[r²SCAN] B-phase VO₂: theoretical energy band gap = 0.00 eV; vs lab value: band gap = 0.6 eV (give or take 0.1, in a phase that strain holds, at an unstated temperature, by infrared spectroscopy and ellipsometry, on a twinned crystal)
[r²SCAN] Au1 Ca1 P1 (space group Pnma): E above hull = 104 meV per atom, cohesive energy per atom = 3.87 eV per atom, ρ = 6.47 g/cc, formation energy with SOC = -0.910 eV per atom
[r²SCAN] C1 Hf2 Zn1 (space group Cmcm): shear elastic modulus = 81 GPa, Young modulus = 205 GPa
[r²SCAN + spin-orbit coupling] Na2 O5 Si2 (space group Pbcn): spin splitting of the valence band = 0.00 meV, k-linear spin-splitting coefficient of the valence band = 0.00 eV Å, conduction-electron spin splitting = 0.00 meV, conduction band spin splitting parameter αc = 0.00 eV Å
[HSE06] In1 N2 Y3 (space group P6₃/mmc): theoretical energy band gap = 0.00 eV
[HSE06] perovskite CaPbO₃: theoretical energy band gap = 1.71 eV
[r²SCAN + spin-orbit coupling] B2 F8 Mg1 (space group C2/m), positive charge carriers (holes) (remark: The holes are so heavy that they may hop rather than move in bands, which the calculation assumes): Seebeck coefficient S at T = 300 K and doping concentration 1e+18 cm⁻³ = 796 uV/K, Seebeck coefficient S at T = 300 K and doping concentration 1e+19 cm⁻³ = 598 uV/K, Seebeck coefficient S at T = 300 K and doping concentration 1e+20 cm⁻³ = 400 uV/K, Seebeck coefficient S at T = 300 K and doping concentration 1e+21 cm⁻³ = 200 uV/K
[r²SCAN] Au6 Ba2 Sn1 Zn1 (space group C2/m): shear elastic modulus = 15.6 GPa, Young modulus = 43.1 GPa, Poisson's ratio σ = 0.38, ρ = 10.5 g/cc, K = 57.8 GPa, A^U = 5.2
[r²SCAN+rVV10 shifted to the HSE06 gap] RbPrSiTe4 (space group P21/m): n∞ = 2.62, ε_inf = 6.85, 589 nm refractive index = 2.98, optical birefringence (λ → ∞) = 0.164, birefringence at a wavelength of 589 nm = 0.343, direct absorption onset at α = 1 μm⁻¹ = 2.12 eV
[HSE06 + spin-orbit coupling] BiAlS3 (space group P21/c), electrons: (S²σ/τ)_max at T = 300 K = 10 ×10¹⁰ W/(m K² s), (S²σ/τ)_max at T = 600 K = 14 ×10¹⁰ W/(m K² s), (S²σ/τ)_max at T = 900 K = 16 ×10¹⁰ W/(m K² s)
[r²SCAN] C1 Cr2 Ge1 (space group R3̄m): volume = 12.1 A^3/atom
[r²SCAN+U+rVV10] SrCoCl4 (space group I41/a): magnetic moment = 0.00 μB/atom